Simulation summary

When NiPbO<sub>3</sub> in R3c, #161 is calculated with DFT (PBE), the largest local moment is 1.19 μB, the spontaneous magnetization is 0.00 T, the magnitude of the spin polarization at the Fermi level is 0.0 % and the energetic preference for ferromagnetism over the lowest-lying alternative ordering is -169 meV per magnetic atom.
In the lab, TaYO4 (P2/c) shows an optical gap of 5.1 eV (at an unstated temperature, from absorption and luminescence, on a powder). When M'-TaYO<sub>4</sub> is calculated with HSE06 hybrid DFT, the calculated electronic band gap is 5.69 eV.
When MnLuSi in Pnma, #62 is calculated with r2SCAN with spin-orbit coupling in second variation, the orbital contribution μ<sub>L</sub> to the moment of the most magnetic atom in r²SCAN is -0.005 μB.
In the lab, VF2 (tetragonal, P42/mnm) shows a density of 3960 kg/m³. We ran r2SCAN+rVV10 on VF<sub>2</sub> in P-3m1, #164 and found that its ρ<sub>calc</sub> is 4.09 g/cm^3 and its cohesive energy (E<sub>coh</sub>) is 5.19 eV/atom.
As measured, K3Sb (Fm-3m) has a band gap of 1.4 eV (cubic, p-type photocathode). We ran DFT-LDA on cubic K<sub>3</sub>Sb and found that its calculated electronic band gap is 0.96 eV.
When Al<sub>2</sub>CaC<sub>2</sub> in P-3m1, #164 is calculated with DFT (PBEsol), the average electron effective mass is 0.38 m_0.
We ran a model fitted to full electron-phonon transport (PBEsol, on bands fitted to HSE06's, with spin-orbit coupling) on 4H-PbI<sub>2</sub> in P6<sub>3</sub>mc, #186 and found that its maximum n-type power factor (direction-averaged, from a model fitted to full matrix elements) is 3.1 μW/(cm K²).
We ran r2SCAN+U on Bi<sub>2</sub>SrO<sub>6</sub> in P-31m, #162 and found that its enthalpy of formation is -1.59 eV/atom.
In the lab, Na2S (Fm-3m) shows a volume of 23.39 Å³/atom (diffraction). We ran DFT-LDA on antifluorite Na<sub>2</sub>S in Fm-3m, #225 and found that its atomic volume is 21.7 Å³ per atom.
We ran r2SCAN meta-GGA on Ba2MgPuO6 in Fm-3m and found that its calculated minimum direct band gap is 0.80 eV.
When ScPtZn in Cmcm is calculated with linear response in PBEsol, the electron-phonon coupling constant λ is 0.29.
We ran r2SCAN meta-GGA on RhFe<sub>6</sub>P in I4/mmm, #139 and found that its ρ<sub>calc</sub> is 7.90 g/cm^3, its energy relative to competing phases is 145 meV atom⁻¹, its cohesive energy (E<sub>coh</sub>) is 4.68 eV/atom and its total density of states (TDOS) at E<sub>F</sub> is 0.48 per eV per atom.
Measurements on ZnS (P63mc) at ambient pressure find a volume of 19.81 Å³/atom (diffraction). When wurtzite ZnS (at p = 7.5 GPa) is calculated with PET-OMAD-S (machine-learned potential), the atomic volume is 17.7 Å³ per atom.
In the lab, Zr2InN (P63/mmc) shows a density of 7.53 g/cm³ (theoretical density from lattice parameters). We ran r2SCAN meta-GGA on Zr2InN in P63/mmc and found that its ρ<sub>calc</sub> is 7.40 g/cm^3, its cohesive energy (E<sub>coh</sub>) is 5.87 eV/atom and its total density of states (TDOS) at E<sub>F</sub> is 0.404 per eV per atom.
We ran r2SCAN+U on CrO<sub>5</sub>S in P-1, #2 and found that its largest local moment is 2.12 μB, its spontaneous magnetization is 0.29 T and its energetic preference for ferromagnetism over the lowest-lying alternative ordering is 0.4 meV per magnetic atom.
We ran DFT (PBEsol) on V<sub>4</sub>TiB<sub>4</sub>P<sub>3</sub> in P-6m2, #187 and found that its 300 K nanowire resistivity for a square cross section 8 nm on a side is 33.1 micro-ohm cm.